First-principles data

La2Ir5B4 (Fmmm); PBE; net spin moment 0.0 Bohr magnetons per atom
zinc-blende ZnSe (F-43m), -2.4% uniaxial strain along [001]; r2SCAN; V/N 23 A^3/atom [experiment: unstrained ZnSe (F-43m): volume = 22.55 Å³/atom (diffraction)]